First-principles data

Ni2FeTe3 (P21/m) by r2SCAN+rVV10 => log moment slope with log volume 0.50, hydrostatic bulk modulus 35.0 GPa
MnRuRhZn (F-43m) by DFT (r2SCAN) => log moment slope with log volume 1.19, hydrostatic bulk modulus 198 GPa
HfV2 (I4122) by DFT (r2SCAN) => log moment slope with log volume 3.77, hydrostatic bulk modulus 118 GPa [observed: HfV2 (Fd-3m): bulk modulus = 117 GPa (sound velocity)]
La3Co2Si4 (C2/m) by DFT (r2SCAN) => log moment slope with log volume 7.98, hydrostatic bulk modulus 81.8 GPa
Ca2CoCuN (P4/mmm) by DFT (r2SCAN) => log moment slope with log volume 1.46, hydrostatic bulk modulus 72.2 GPa
Nb3Mo2Fe (Cmmm) by DFT (r2SCAN) => log moment slope with log volume 2.58, hydrostatic bulk modulus 199 GPa
ErFe2Si2 (I4/mmm) by DFT (r2SCAN) (remark: 4f moments left out) => log moment slope with log volume 0.74, hydrostatic bulk modulus 130 GPa
Ti3V3Sb2 (R32) by DFT (r2SCAN) => log moment slope with log volume 5.22
Ba5SrPd4 (C2/m) by DFT (r2SCAN) => log moment slope with log volume -0.26, hydrostatic bulk modulus 18.6 GPa
CaAlIrO6 (P-31c) by DFT (r2SCAN) => log moment slope with log volume 0.23, hydrostatic bulk modulus 106 GPa
Ti2MoMn (P4/mmm) by DFT (r2SCAN) => log moment slope with log volume 1.21
MnCr2Te6 (C2/m) by r2SCAN+rVV10 => log moment slope with log volume 0.45, hydrostatic bulk modulus 34.5 GPa
Y2HfCo9 (R-3m) by DFT (r2SCAN) => log moment slope with log volume 1.11, hydrostatic bulk modulus 133 GPa
HfFe6Al6 (Immm) by DFT (r2SCAN) => log moment slope with log volume 1.75, hydrostatic bulk modulus 130 GPa
LaCoNi4 (Cmmm) by DFT (r2SCAN) => log moment slope with log volume 1.13, hydrostatic bulk modulus 134 GPa
Y2Ni3AuGa4 (P-4m2) by DFT (r2SCAN) => log moment slope with log volume 1.34, hydrostatic bulk modulus 118 GPa
Ag4Ni2F9 (C2/c) by r2SCAN+U => log moment slope with log volume 0.06, hydrostatic bulk modulus 56.8 GPa
C14 WFe2 by DFT (r2SCAN) => log moment slope with log volume 1.00, hydrostatic bulk modulus 226 GPa
Sr5Ga2 (C2/c) by DFT (r2SCAN) => log moment slope with log volume 0.54, hydrostatic bulk modulus 19.4 GPa
Mg2FeCoGe2 (Ibam) by DFT (r2SCAN) => log moment slope with log volume 1.08, hydrostatic bulk modulus 81.9 GPa
Nb6InSn (Pm-3) by DFT (r2SCAN) => log moment slope with log volume 6.31, hydrostatic bulk modulus 165 GPa
Ag3MnPd3O8 (C2/m) by DFT (r2SCAN) => log moment slope with log volume 0.11, hydrostatic bulk modulus 67.1 GPa
CaNiP2O7 (P-1) by r2SCAN+U => log moment slope with log volume -0.02, hydrostatic bulk modulus 81.3 GPa
Cr3Ga4 (C2/m) by DFT (r2SCAN) => log moment slope with log volume 1.16, hydrostatic bulk modulus 75.1 GPa